Calculated properties

Crystal; Symmetry; Functional; Sommerfeld coefficient γ in r2SCAN, with any correction for spin-orbit coupling [mJ/(mol K²)]; Superconducting temperature by anisotropic Eliashberg theory in r2SCAN, with any correction for spin-orbit coupling [K]; Electron-phonon coupling λ in r2SCAN, with any correction for spin-orbit coupling; Superconducting temperature by isotropic Eliashberg theory in r2SCAN, with any correction for spin-orbit coupling [K]; Product of λ and the phonons' mean square energy [meV²]; Logarithmic mean energy of the phonons that couple in r2SCAN, with any correction for spin-orbit coupling [meV]; expt.
LaAgSb2; P4/nmm; Eliashberg theory (on r²SCAN's linear response, with PBEsol's spin-orbit correction); 2.35; 1.6; 0.36; 0.0; 44; 9.5; Sommerfeld coefficient = 1.948 mJ/(mol K²) (within the charge-density-wave state, above 1 K, by relaxation calorimetry, on a single crystal)